DFT results

Task: estimate the r2SCAN result for Cu2ZrHfGe4 (space group P4mm, no. 99).
Answer: K0 129 GPa

In experiments on Cr3C2 (Pnma), the bulk modulus is 292 GPa (powder, synchrotron XRD in a diamond anvil cell to 44.5 GPa).
Q: What does r2SCAN give for chrome carbide (Cr3C2) (space group Cmcm, no. 63)?
A: The K0 is 237 GPa.

Task: estimate the PET-OMAD-S (machine-learned potential) result for BaCaTe2 (space group R-3m).
Answer: K0 34 GPa

Q: What does r2SCAN give for indium arsenate (InAsO4) (space group I4_1/a, no. 88)?
A: The K0 is 162 GPa.

Task: estimate the r2SCAN result for RhWTa6 (space group Pm-3, no. 200).
Answer: K0 233 GPa

Task: estimate the r²SCAN+rVV10 result for RuHg3Sn (space group R-3m).
Answer: K0 90 GPa

Task: estimate the r2SCAN result for Co7Fe3 (space group C2/m, no. 12).
Answer: K0 201 GPa

Task: estimate the r2SCAN result for Rb2SnSe2O8 (space group R-3m).
Answer: K0 44 GPa

Q: What does EAM (force field) give for Ag12PtNi (space group P-1, no. 2)?
A: The K0 is 109 GPa.

Task: estimate the r2SCAN result for double perovskite OsScCa2O6.
Answer: K0 172 GPa

Task: estimate the r2SCAN result for KSmO2 (space group R-3m).
Answer: K0 83 GPa

Q: What does HSE06 give for Zr6AlGa2N3 (space group C2/m)?
A: The K0 is 152 GPa.